First-principles data

MgMnPtO$_{6}$ (space group P-31c) / DFT (r2SCAN) / Drude plasma frequency: 1.95 eV / square root of the mean-square Fermi velocity: 1.87 ×10⁵ m/s / λ × ρ$_{0}$: 26.0 ×10⁻¹⁶ Ω m² / lowest Drude plasma frequency: 1.45 eV / maximum plasma energy ħω_p: 2.69 eV / ρλ product along the best axis: 14.6 ×10⁻¹⁶ Ω m²
Ca$_{2}$RhZn$_{3}$, (10-10)-cut slab, about 9 Å thick (on the ordered crystal's own axes), with Y for the outermost Ca / DFT (PBEsol) / mean nearest-neighbour distance: 2.731 Å / height difference Δz between the highest and lowest atoms: 7.560 Å / distance from a substituent to the closest unsubstituted atom of the slab: 3.009 Å
Ba$_{2}$HfSe$_{4}$ (space group P2$_{1}$/m) / r2SCAN+rVV10 / m$_{h}$* along b: 0.46 m_0 / m$_{h}$* at 6° from [10−1]: 3.2 m_0 / m$_{h}$* at 7° from [101]: 5.5 m_0
Ag2ThBr6 (space group P-31m) / BEEF-vdW / CBM effective mass: 0.49 m_0
Fr$_{2}$GeCl$_{4}$ (space group I4/mmm) / r2SCAN+rVV10 shifted to the HSE06 gap / ordinary refractive index at 589 nm: 2.49 / n (E ∥ c, λ = 589 nm): 1.93
zinc blende ZnS (space group F-43m), substitutional sodium on the zinc site neighboring substitutional aluminum on the zinc site / hybrid DFT (HSE06) / μ$_{spin}$(q = 0): 0 μ_B
Sc$_{3}$AsS$_{3}$ (space group I4$_{1}$32) / r2SCAN+rVV10 / average volume per atom: 21.1 A^3/atom
PbZn$_{5}$S$_{4}$Se$_{2}$ (space group P3m1) / hybrid DFT (HSE06) / calculated electronic band gap: 0.65 eV
Fe$_{2}$IrPt$_{2}$ (space group Immm) / DFT (r2SCAN) / avg. Bader charge (Fe): 0.85 e / avg. Bader charge (Ir): -0.71 e / avg. Bader charge (Pt): -0.50 e
YN$_{2}$ (space group C2/c) / HISS+SOC (remark: doubtful: it relaxed to a cell whose proportions differ from the given one's by over 8%) / average DOS within approximately ±0.2 eV of the Fermi level: 0.240 states/eV per atom
Rh$_{7}$Li (space group Fm-3m) / DFT (PBEsol) (remark: without LO-TO splitting) / top zone-centre optical mode: 421 1/cm
delafossite ScCuO$_{2}$ (space group R-3m), -3.6% uniaxial strain along [0001], other dimensions held / sX-LDA / calculated minimum direct band gap: 4.091 eV [experiment: unstrained ScCuO2 (3-layer polytype, R-3m): optical gap 3.88 eV (powder, UV-vis absorption spectra)]
SrMgSbF (space group P4/nmm) / DFT (r2SCAN) / root-mean-square displacement of fluorine along the c axis at 298 K: 0.115 Å / 298 K rms displacement ⟨u_⊥c²⟩^(1/2) of fluorine atoms: 0.114 Å
NbWRhIr (space group I-4m2) / DFT (r2SCAN) / avg. Bader vol. (Nb): 12.2 Å³ / avg. Bader vol. (W): 14.6 Å³ / avg. Bader vol. (Rh): 15.7 Å³ / avg. Bader vol. (Ir): 18.4 Å³
NbP$_{2}$ (space group C2/m), +1% biaxial strain in the (001) plane, other dimensions held / HSEsol / calculated electronic band gap: 0.00 eV
Zr$_{2}$Ru$_{3}$PtSi$_{3}$ (space group Amm2) / MACE-MPA-0 (machine-learned potential) / frequency of the lowest Γ-point optical mode (negative values denote imaginary frequencies): 71.77 1/cm